{"compound": "ZrSnO3", "space_group": "R-3, No. 148", "method": "HSE", "electronic permittivity": 4.34, "refractive index": 2.08, "birefringence": 0.155, "reflectance below the gap": 0.123, "electronic polarisability [Å³ per formula unit]": 10.8}
{"compound": "Mg3RhIr2In3", "space_group": "P-62m, No. 189", "method": "r²SCAN", "interband ε2 (3 eV)": 11, "interband ε2 (5 eV)": 7.0}
{"compound": "SrCr2PaO8", "space_group": "I-4m2, No. 119", "method": "r2SCAN+U", "net magnetic moment [μB/atom]": 0.08}
{"compound": "NiAu6", "space_group": "C2/m, No. 12", "method": "r²SCAN", "mean Bader charge (Ni) [e]": 0.43, "mean Bader charge (Au) [e]": -0.07}
{"compound": "Sc3RhSi3", "space_group": "Pnma", "method": "r²SCAN", "remark": "the magnetic order is undecided", "net magnetic moment [μB/atom]": 0.03}
{"compound": "Fd-3m MgAl2O4(100) grown on Pnma CsPbBr3(010)", "method": "r2SCAN+rVV10", "shortest distance across [Å]": 2.29}
{"compound": "LaRuAsN", "space_group": "P4/nmm, No. 129", "method": "r²SCAN", "formation energy [eV/atom]": -0.98}
{"compound": "Sr2CoH5", "space_group": "I4mm, No. 107", "method": "r²SCAN", "nearest neighbours (Co–H) [Å]": 1.57, "nearest neighbours (Sr–H) [Å]": 2.61}
{"compound": "BaMn2F6", "space_group": "P-31m, No. 162", "system": "spin spiral, turn angle 120°", "method": "GGA-PBEsol", "net magnetic moment [μB/atom]": 0.00}
{"compound": "Ca8Al3", "space_group": "C2/m, No. 12", "method": "r²SCAN", "computed band gap [eV]": 0.00}
{"compound": "scheelite CaWO4", "method": "PBEsol ΔSCF, scaled to measurement", "energy of Ce³⁺'s lowest 4f-5d absorption [eV]": 3.35}
{"compound": "AlB3N4", "space_group": "P-43m", "method": "r²SCAN", "shear modulus [GPa]": 253, "Young's modulus [GPa]": 601}
{"compound": "CaZrS3", "space_group": "Pnma", "method": "r²SCAN", "hole mass (along c) [m_e]": 0.79, "hole mass (along a) [m_e]": 0.96, "hole mass (along b) [m_e]": 1.3}
{"compound": "K2PuSnS4", "space_group": "P2/m", "method": "r2SCAN+rVV10", "electron mass (at 7° from a) [m_e]": 4.8, "electron mass (along b) [m_e]": 11, "electron mass (at 7° from the normal to the ab plane) [m_e]": 28}
{"compound": "Mg2SnGeN4", "space_group": "Pmn2_1, No. 31", "system": "Ni substitutional on Sn", "method": "r2SCAN with HSE06 band edges", "emission width at 300 K (hole capture at charge -1) [eV]": 0.36}
{"compound": "Sr5Ca5Sb6", "space_group": "Amm2, No. 38", "system": "Sb-121 Mossbauer data", "method": "r2SCAN+rVV10", "mean isomer shift against InSb [mm/s]": 1.33}
{"compound": "Nb2VSe6", "space_group": "P-1", "method": "r2SCAN+rVV10", "mean Bader charge (Nb) [e]": 1.70, "mean Bader charge (V) [e]": 1.29, "mean Bader charge (Se) [e]": -0.78}
{"compound": "MgCdO2", "space_group": "R3m", "system": "at 4 GPa", "method": "GGA-PBEsol", "computed band gap [eV]": 0.73}
{"compound": "Zr2SeS3", "space_group": "Pmn2_1, No. 31", "system": "electrons in the conduction band", "method": "r2SCAN + spin-orbit coupling", "remark": "The undoped crystal's own electrons and holes change the coefficient by 10 μV/K or more up to 10¹⁸ per cm³ at 900 K, and the second set's often at heavier doping and lower temperature too. Those values hang on the gap, and on giving electrons and holes the same relaxation time. r2SCAN usually makes a gap too narrow. HSE06 gives these bands a gap of 1.45 eV", "Seebeck coefficient at 600 K (doping 1e+18 per cm³) [μV/K]": -728, "Seebeck coefficient at 600 K (doping 1e+19 per cm³) [μV/K]": -530, "Seebeck coefficient at 600 K (doping 1e+20 per cm³) [μV/K]": -334, "Seebeck coefficient at 600 K (doping 1e+21 per cm³) [μV/K]": -154}
{"compound": "Zr4NiCo", "space_group": "I422, No. 97", "method": "HISS+SOC", "density of states within about 0.4 eV of the Fermi level [states/eV per atom]": 0.738}
{"compound": "K2Pb2Te2S", "space_group": "C2/m, No. 12", "method": "r2SCAN+rVV10", "electron mass (at 13° from c) [m_e]": 0.18, "electron mass (at 13° from the normal to the bc plane) [m_e]": 1.0, "electron mass (along b) [m_e]": 2.8}
{"compound": "W3MoSe4S4", "space_group": "P3m1, No. 156", "method": "HSE", "electronic permittivity": 11.2, "refractive index": 3.34, "birefringence": 1.342, "reflectance below the gap": 0.291, "electronic polarisability [Å³ per formula unit]": 42.8}
{"compound": "NaTl3F6", "space_group": "Fm-3m, No. 225", "method": "r²SCAN", "mean electron effective mass [m_e]": 1.20}
{"compound": "D88 Zr5Si3", "method": "r²SCAN", "phonon-limited resistivity at 300 K [μΩ cm]": 39.0}
{"compound": "HgZn2O3", "space_group": "P2_1, No. 4", "method": "r2SCAN+rVV10", "density [g/cm³]": 8.14, "energy above competing phases [meV/atom]": 21, "cohesive energy [eV/atom]": 3.35}
{"compound": "RuP3", "space_group": "P-1, No. 2", "method": "r2SCAN + spin-orbit coupling", "remark": "The undoped crystal's own electrons and holes change the coefficient by 10 μV/K or more up to 10¹⁸ per cm³ at 900 K, and the second set's often at heavier doping and lower temperature too. Those values hang on the gap, and on giving electrons and holes the same relaxation time. r2SCAN usually makes a gap too narrow. HSE06 gives these bands a gap of 1.91 eV", "undoped conductivity over relaxation time (600 K) [×10¹⁸ per Ω m s]": 0.00011, "undoped conductivity over relaxation time (900 K) [×10¹⁸ per Ω m s]": 0.0082}
{"compound": "nitratine (NaNO3)", "observed": "NaNO3 (R-3c): highest zone-centre phonon = 1384 cm⁻¹ (powder, film, micro-Raman)", "method": "r²SCAN", "remark": "without LO-TO splitting", "highest zone-center phonon frequency [cm-1]": 1410}
{"compound": "Ba3SrAu", "space_group": "Pm-3m, No. 221", "method": "r²SCAN", "volume [Å³/atom]": 55.5}
{"compound": "thiourea (CH4N2S)", "space_group": "Pnma, No. 62", "system": "under 4.5 GPa pressure", "method": "HSE06+D3", "computed smallest direct gap [eV]": 4.309}
{"compound": "Ti3Si4C7", "space_group": "R3m", "system": "+1.6% biaxial strain in the (0001) plane", "method": "HSE", "computed band gap [eV]": 1.60}
{"compound": "Be2PH", "space_group": "Pm, No. 6", "method": "r²SCAN", "bulk modulus [GPa]": 77}
{"compound": "CsErZnSe3", "space_group": "Cmcm, No. 63", "system": "Zr substitutional on Er, optimal growth conditions for forming the defect", "method": "r2SCAN+rVV10 with HSE06 band edges", "formation energy with Fermi level in mid gap [eV]": 0.09}